We ran r2SCAN meta-GGA on rhombohedral Fe17Th2H3 [R-3m] and found that its plasma frequency is 2.65 eV, its RMS Fermi velocity is 2.58 ×10⁵ m/s, its resistivity–mean free path product (ρλ) is 23.6 ×10⁻¹⁶ Ω m², its lowest plasma frequency ω_p is 2.48 eV, its ħω_p (max) is 2.96 eV and its ρ_0λ along the best axis is 21.4 ×10⁻¹⁶ Ω m². We ran DFT-LDA on trigonal SnGe6C [P3m1] and found that its atomic volume is 20.8 A^3/atom. We ran r2SCAN meta-GGA on tetragonal CoUAs2 [P4/nmm] and found that its 11 component of the elastic stiffness tensor in Voigt notation is 191 GPa, its 12 component of the elastic stiffness tensor in Voigt notation is 56.6 GPa, its 13 component of the elastic stiffness tensor in Voigt notation is 72.0 GPa, its 33 component of the elastic stiffness tensor in Voigt notation is 157 GPa, its 44 component of the elastic stiffness tensor in Voigt notation is 75.1 GPa and its 66 component of the elastic stiffness tensor in Voigt notation is 70.0 GPa. We ran r2SCAN meta-GGA on BaAu10Sb [Pmmm] and found that its Im ε_inter at ħω = 0.5 eV is 70, its Im ε_inter at ħω = 0.75 eV is 39, its Im ε_inter at ħω = 1 eV is 36, its Im ε_inter at ħω = 1.25 eV is 36, its Im ε_inter at ħω = 1.5 eV is 27 and its Im ε_inter at ħω = 2 eV is 16. We ran r2SCAN with HSE06 band edges on the copper vacancy in hexagonal CuY3GeS7 [P6_3] (defect formation energy minimized over growth conditions) and found that its defect formation energy at mid-gap is -0.17 eV. We ran r2SCAN meta-GGA on triclinic Zn3NiMg [P1] and found that its product of resistivity and electron mean free path along the least favourable axis is 20.3 ×10⁻¹⁶ Ω m². When hexagonal ZnMnRbH6 [P-6m2] is calculated with r2SCAN meta-GGA, the convex hull distance ΔE_hull is 57 meV atom⁻¹, the E_coh is 2.25 eV atom⁻¹ and the D_calc is 3.38 g/cm^3. When tetragonal NiFeZr2Sb2 [I-42d] is calculated with r2SCAN meta-GGA, the 11 component of the elastic stiffness tensor in Voigt notation is 277 GPa, the 12 component of the elastic stiffness tensor in Voigt notation is 72.1 GPa, the 13 component of the elastic stiffness tensor in Voigt notation is 72.7 GPa, the 33 component of the elastic stiffness tensor in Voigt notation is 280 GPa, the 44 component of the elastic stiffness tensor in Voigt notation is 70.1 GPa and the 66 component of the elastic stiffness tensor in Voigt notation is 68.0 GPa. Experimentally, InGaP2 (phase not stated) has a band gap of 1.83 eV (p-type layer in tandem cell). We ran G0W0@r2SCAN on CuAu-ordered InGaP2 [P-4m2] and found that its theoretical G₀W₀ quasiparticle band gap is 1.90 eV. We ran HSE06 hybrid DFT on monoclinic CsLa2NaTe4 [P2/m] (fixed NaLa2TlTe4 cell) and found that its theoretical energy gap is 2.03 eV. When orthorhombic dimercury(I) monofluorophosphate [Ibam] is calculated with HSE06 hybrid DFT, the theoretical lowest direct bandgap is 2.69 eV, the theoretical E_g^SOC is 2.72 eV and the theoretical minimum direct band gap with spin-orbit coupling is 2.72 eV. When Sr4IrGa3 [Pmm2] is calculated with r2SCAN meta-GGA, the plasma frequency is 2.55 eV, the RMS Fermi velocity is 3.52 ×10⁵ m/s, the resistivity–mean free path product (ρλ) is 28.1 ×10⁻¹⁶ Ω m², the lowest plasma frequency ω_p is 2.04 eV, the ħω_p (max) is 3.01 eV and the ρ_0λ along the best axis is 21.8 ×10⁻¹⁶ Ω m². When tetragonal Mg4SrGe3 [P4/mmm] is calculated with SevenNet-0 (machine-learned potential), the lowest zone-centre optic mode frequency (negative when imaginary) is 55.69 1/cm. When BP(110) contacted by ZrB12 is calculated with r2SCAN with HSE06 band edges (remark: this method failed its lab check), the n-type barrier height is 1.15 eV and the p-type barrier height is 0.80 eV. When triclinic V2Mn3Co3O16 [P1] is calculated with r2SCAN+U, the spin splitting between the valence band edges is 0.13 eV and the absolute difference between majority- and minority-spin CBM energies is 0.05 eV. We ran r2SCAN+U on FeTiO4 [I-4m2] and found that its theoretical energy gap is 0.00 eV. When a (100)-oriented monoclinic dirubidium tungstate surface [C2/m] (outermost layer Rb, subsurface O, from the bulk band edges) is calculated with r2SCAN meta-GGA, the conduction band minimum below the vacuum level is -0.27 eV. We ran r2SCAN+rVV10 on hexagonal CmHBr2 [P6_3/mmc] (at 600 kelvin) and found that its lattice contribution to the thermal conductivity is 3.4 W/m-K, its lattice thermal conductivity without isotope scattering is 3.4 W/m-K, its lattice thermal conductivity at a crystallite size of 100 nm is 2.5 W/m-K, its thermal diffusivity due to phonons is 2.1 mm²/s, its volumetric specific heat at constant volume is 1.61 MJ/(m³ K) and its anharmonic phonon line width in % of frequency (heat-capacity-weighted average) is 4.2. We ran r2SCAN meta-GGA on tetragonal PdMnHf2 [P4/mmm] and found that its theoretical energy gap is 0.00 eV. When monoclinic AuV [C2/m] is calculated with r2SCAN meta-GGA, the maximum local spin magnetic moment μ_spin within a sphere is 1.34 Bohr magnetons. When orthorhombic LaCdSrBaTe4 [Imma] (Imma-ordered, unlike-pair fraction 50%) is calculated with DFT (PBEsol) (remark: doubtful: the average over energy may be far from the value at the Fermi level itself, and can even change the other way), the electronic density of states near the Fermi level (within about 0.4 eV) is 0.464 states/eV per atom. Experiment gives CuBa2O2Br (R-3m) a volume of 25.94 Å³/atom (diffraction). We ran r2SCAN+rVV10 on rhombohedral CuBa2O2Br [R-3m] and found that its atomic volume is 25.7 A^3/atom. When tetragonal Hf2Ba3Se7 [I4/mmm] is calculated with r2SCAN+rVV10 (remark: has imaginary modes), the maximum imaginary frequency in the phonon spectrum (given as negative) is -47 1/cm, the high-frequency edge of the phonon DOS is 282 1/cm and the highest long-wavelength LO phonon frequency ω_LO is 276 1/cm. When hexagonal In3IrMg3Ge2 [P-62m] is calculated with r2SCAN meta-GGA, the unscreened Drude plasma energy is 4.87 eV, the smallest principal Drude plasma energy ħω_p is 4.19 eV, the lowest bulk plasmon energy is 13.93 eV, the solar-weighted absorptance of an optically thick sample is 43 %, the T_vis of a 10 nm film is 16 % and the width of the hyperbolic frequency range is 0.00 eV. When trigonal NpFeI6 [P-31m] is calculated with r2SCAN+U+rVV10, the total magnetic moment per atom is 0.38 μ_B/atom. When orthorhombic Rb2Cr2O9As2 [Pnma] is calculated with r2SCAN+U, the electron DOS mass m_de is 3.2 mₑ, the N_c at 300 K is 1.4e+20 per cm³, the energy offset of the next same-spin conduction band is 0.00 eV, the energy separation to the opposite-spin conduction band minimum is 0.04 eV, the m_h is 5.9 mₑ and the valence band DOS mass is 3.5 mₑ. When hole carriers in defect chalcopyrite cadmium gallium sulfide [I-4] is calculated with r2SCAN+SOC, the Seebeck coefficient at 900 K and a carrier concentration of 1e+18 cm⁻³ is 816 μV/K, the Seebeck coefficient at 900 K and a carrier concentration of 1e+19 cm⁻³ is 618 μV/K, the Seebeck coefficient at 900 K and a carrier concentration of 1e+20 cm⁻³ is 420 μV/K and the Seebeck coefficient at 900 K and a carrier concentration of 1e+21 cm⁻³ is 225 μV/K. We ran r2SCAN-L on tetragonal AuTiZr2 [P4/mmm] (under biaxial strain of -0.8% in the (100) plane) and found that its electronic density of states near the Fermi level (within about 0.2 eV) is 0.912 states/eV per atom, its mean Fermi velocity ⟨v_F⟩ is 2.549 10⁵ m/s, its strain energy E_s is 1.744 meV atom⁻¹ and its average in-plane stress (σ_xx + σ_yy)/2 (tensile > 0) is -1.473 GPa. We ran r2SCAN meta-GGA on half-Heusler ScNiSb [F-43m] and found that its D_calc is 6.67 g/cm^3, its energy above the lowest-energy combination of other phases is -239 meV atom⁻¹ and its E_coh is 4.73 eV atom⁻¹. When monoclinic YbTiP2O8 [C2/m] is calculated with r2SCAN+U, the P 3p orbital occupancy per atom is 1.0, the P 3p-band center vs. E_F (occupied states) is -7.51 eV, the O 2p orbital occupancy per atom is 5.0 and the O 2p-band center vs. E_F (occupied states) is -5.22 eV. When Ag5BiSe4 [C2/m] is calculated with HSE06 hybrid DFT, the theoretical energy gap is 0.39 eV. When monoclinic AlZn3Pd2 [C2/c] is calculated with r2SCAN meta-GGA, the 44 component of the elastic stiffness tensor in Voigt notation is 68.5 GPa, the 55 component of the elastic stiffness tensor in Voigt notation is 5.1 GPa, the 66 component of the elastic stiffness tensor in Voigt notation is 69.8 GPa, the 15 component of the elastic stiffness tensor in Voigt notation is -1.7 GPa, the 25 component of the elastic stiffness tensor in Voigt notation is -1.6 GPa and the 35 component of the elastic stiffness tensor in Voigt notation is 4.3 GPa.